Calculated properties

When Pd3Au4FeMn in P-1, #2 (ordered P-1 structure with 67% unlike-atom pairs) is calculated with PET-OMat-S (machine-learned potential), the V/N is 16 Å³/atom.
When InBPSb in P3m1, #156 is calculated with PBE0-1/3, the V/N is 21 Å³/atom.
When PtMg2Ca in Cmcm, #63 is calculated with SevenNet-l3i5 (machine-learned potential), the V/N is 23 Å³/atom.
We ran DFT (r2SCAN) on Ca6Pt2Ag in Immm and found that its V/N is 29 Å³/atom.
When Ca2Cu4GaSi3 in P-4m2 is calculated with DFT (r2SCAN), the V/N is 16 Å³/atom.
When Zn3RhMg2 in R-3m, #166 is calculated with DFT (r2SCAN), the V/N is 16 Å³/atom.
When IrFe2Cl8 in Cm, #8 is calculated with r²SCAN+U+rVV10, the V/N is 25 Å³/atom.
When sodium aluminium diphosphate in P2_1/c, #14 is calculated with DFT (r2SCAN), the V/N is 11 Å³/atom. As measured, it has a volume of 10.93 Å³/atom (diffraction).
When Zn2FeGaTi2P6O24 in R3, #146 is calculated with r²SCAN+U, the V/N is 12 Å³/atom.
We ran DFT (PBEsol) on GaInS3 in P6_1, #169 (ε_[0001] = -1.5%, uniaxial) and found that its V/N is 23 Å³/atom.
When Al3Cu2Ru in P-3m1, #164 is calculated with DFT (r2SCAN), the V/N is 13 Å³/atom.
We ran GFN1-xTB (tight binding) on Sn3Ge4Si3 in Imm2 and found that its V/N is 26 Å³/atom.